Computed values

* tetragonal Ni47Ge16Si (I4/mmm): DFT (r2SCAN) mean atomic volume 11.1 Å³/atom
* TaZnAl2 (P4/mmm): DFT (r2SCAN) modulus of rigidity (G) 48.1 GPa, Young's modulus E 129 GPa
* LaCuOS(102) on top of Si(100): r²SCAN+rVV10 shortest distance across the interface 1.68 Å, interface dipole Δ -1.53 eV
* cubic cerium dioxide, interstitial Co atom (Co_i), in the growth limit that most favours this defect: r²SCAN with HSE06 band edges (remark: further charges may be stable) formation energy at the VBM for charge state +4 -4.42 eV, formation energy at the VBM for charge state +3 -3.83 eV, formation energy at the VBM for charge state +2 -3.09 eV, formation energy at the VBM for charge state +1 0.37 eV
* trigonal Ca2BaS3 (P-3m1), holes: HSE06 + SOC maximum S²σ/τ at 900 K 40 ×10¹⁰ W/(m K² s)
* Pb(100) on top of HfN(100): r²SCAN+rVV10 interface separation energy 1.31 J/m², shortest distance across the interface 2.69 Å, contact potential difference 1.64 eV
* monoclinic Ge2Zn3O5 (Cm): DFT (PBEsol) frequency of the lowest Γ-point optical mode (negative values denote imaginary frequencies) 57.30 1/cm, average high-frequency dielectric constant 5.639, long-wavelength index of refraction (isotropic average) 2.375
* orthorhombic La2S3 (lanthanum sesquisulfide) (Pnma), n-type conduction: r²SCAN + SOC S (900 K, doping 1e+18 cm⁻³) -544 uV/K, S (900 K, doping 1e+19 cm⁻³) -348 uV/K, S (900 K, doping 1e+20 cm⁻³) -163 uV/K
* rhombohedral Ge8Te7Se (R3m): GW (G₀W₀@r²SCAN) calculated Eg 0.61 eV
* 1L-PdSe2 on a Cd(0001) electrode: r²SCAN+rVV10 energy per unit area to separate the interface into unrelaxed slabs 0.509 J/m², height of the monolayer above the substrate surface 2.929 Å, contact work function 3.891 eV, ΔE_vac on adding the sheet 0.493 eV
* rhombohedral Sn3Zn3Ba (R-3m): DFT (r2SCAN) mean ε2 over 800–2500 nm (interband only, no Drude term) 37
* triclinic V2Bi4O11 (P-1), Pb incorporated on the Bi sublattice (Pb_Bi), 2i Wyckoff site with reduced coordinates (0.26, 0.09, 0.35): r²SCAN with HSE06 band edges (-1/+1) charge transition level above the VBM 1.15 eV, (-1/+1) charge transition level below the CBM 2.15 eV
* orthorhombic Ru6WSc5 (Cmmm): DFT (r2SCAN) CIELAB lightness L* 77, colour parameter a* 0.00, colour coordinate b* 1, CIELAB chroma C* 1
* tetragonal Mo4V3Nb (P4/mmm): DFT (r2SCAN) bare Drude plasma energy 7.58 eV, position of the lowest plasmon resonance 11.25 eV, plasmonic FOM (−Re ε/Im ε) at 633 nm 0.04, solar absorptance αs (opaque) 32 %, luminous transmittance of a 10 nm thick film 14 %, hyperbolic bandwidth 0.00 eV
* rhombohedral Cs2NaBiCl6 (cesium sodium bismuth chloride) (R-3): hybrid DFT (HSE06) calculated minimum direct energy gap 4.86 eV, calculated Eg (with SOC) 3.73 eV, calculated direct band gap with SOC 4.02 eV; vs expt.: Cs2NaBiCl6 (Fm-3m): optical gap 3.1 eV (powder, diffuse reflectance)
* wurtzite mercury telluride: r²SCAN+rVV10 D(EF) with spin-orbit interaction 0.00 per eV per atom
* triclinic Rb2Sb4S7 (P-1): DFT (r2SCAN) calculated EP at the smallest direct gap 0.01 eV
* monoclinic CrCs2Se2S (C2/c): r²SCAN+rVV10 average QTAIM atomic volume of Cs 38.4 Å3, average QTAIM atomic volume of Cr 10.9 Å3, average QTAIM atomic volume of Se 34.5 Å3, average QTAIM atomic volume of S 38.2 Å3
* orthorhombic PdSrSi2 (Cmcm): MS1 (remark: doubtful: it includes the strain energy of another functional's geometry) formation energy from the elements -0.53 eV atom⁻¹
* La3RuGa (Fmmm): DFT (r2SCAN) calculated Eg 0.00 eV
* orthorhombic AlZnNO (Pca2_1), C incorporated on the N sublattice (C_N), 1/8 substitution: hybrid DFT (HSE06) calculated widest gap in the density of states around EF 1.715 eV, calculated E_LUMO − E_HOMO 1.715 eV, net spin magnetic moment per cell 1 μB, largest local spin magnetic moment μ_spin 0.458 μB
* monoclinic LaP5 (lanthanum pentaphosphide) (P2_1/m), n-type conduction: HSE06 + SOC maximum S²σ/τ at 300 K 6.4 ×10¹⁰ W/(m K² s), maximum S²σ/τ at 600 K 19 ×10¹⁰ W/(m K² s), maximum S²σ/τ at 900 K 31 ×10¹⁰ W/(m K² s)
* orthorhombic Ni6Sr3As4P2 (Immm): DFT (r2SCAN) bare Drude plasma energy 3.36 eV, smallest principal Drude plasma energy ħω_p 2.24 eV, position of the lowest plasmon resonance 15.93 eV, plasmonic FOM (−Re ε/Im ε) at 633 nm 0.28, solar absorptance αs (opaque) 45 %, luminous transmittance of a 10 nm thick film 42 %
* rhombohedral In2Ag6Ca3Sr (R3m): PET-MAD-S 1.6 (machine-learned potential) formation energy from the elements -0.32 eV atom⁻¹
* monoclinic Al2GaAs3 (Cc): DFT (r2SCAN) theoretical density 4.22 g/cm³, energy relative to competing phases 3 meV/atom, cohesive energy 3.67 eV atom⁻¹
* hexagonal SrSnO3 (strontium stannate) (P6_3/mmc), non-spin-polarized: DFT (r2SCAN) mean atomic volume 15.4 Å³/atom; vs expt.: SrSnO3 (Pnma): volume 13.13 Å³/atom (diffraction)
* monoclinic MoNa4O5 (P2_1/c), temperature: 300: Boltzmann equation in PET-MAD, on a structure that the potential relaxed and DFT didn't mean LTC at 300 K (phonon Boltzmann equation, machine-learned force field) 1.83 W m-1 K-1, lattice thermal conductivity along the most conductive direction at 300 K from the Boltzmann transport equation with a machine-learned potential 1.98 W m-1 K-1, lowest principal lattice thermal conductivity (LTC) at 300 K from a phonon BTE calculation with a machine learning potential (MLP) 1.60 W m-1 K-1, ratio of largest to smallest principal lattice thermal conductivity at 300 K from the phonon Boltzmann equation with a machine-learnt potential 1.23, mean phonon thermal conductivity κph at 300 K for isotopically pure material (Boltzmann transport, machine-learned force field) 1.84 W m-1 K-1, mean relative phonon linewidth at 300 K (BTE, machine-learning potential) 4.20 %
* trigonal MoZrSeTe3 (P3m1), Sb incorporated on the Te sublattice (Sb_Te) (site 3 of 3), 1/12 substitution: r²SCAN+SOC (remark: doubtful: it includes the strain energy of another functional's geometry) substitution energy E_sub 1.46 eV
* orthorhombic InPt5Mg2 (Pbam): DFT (r2SCAN) plasma frequency 3.79 eV, vF,rms 4.80 ×10⁵ m/s, ρλ 18.7 ×10⁻¹⁶ Ω m², minimum unscreened plasma frequency 3.74 eV, ωp,max 3.87 eV, resistivity–mean free path product along the best axis 17.5 ×10⁻¹⁶ Ω m²
* Zr8CoNi3Pd4Sn8 (I-4m2): DFT (r2SCAN) (remark: the magnetic order is undecided) largest local moment 0.77 μB, magnetization 0.02 T, magnitude of the spin polarization at the Fermi level 47 %, energy of the lowest non-ferromagnetic order relative to the ferromagnetic state 1 meV per magnetic atom
* orthorhombic BeRhNiSi (Pmmm): DFT (r2SCAN) theoretical density 7.61 g/cm³, cohesive energy 5.22 eV atom⁻¹, total DOS at the Fermi energy 0.327 per eV per atom
* rhombohedral PtMgO3 (R3c): DFT (r2SCAN) Kurtz–Perry effective second-harmonic generation coefficient dKP 19.4 pm/V, maximum second-order NLO coefficient d for co-polarized fundamental and SH waves 29.4 pm/V, Miller's rule coefficient Δ 0.053 pm/V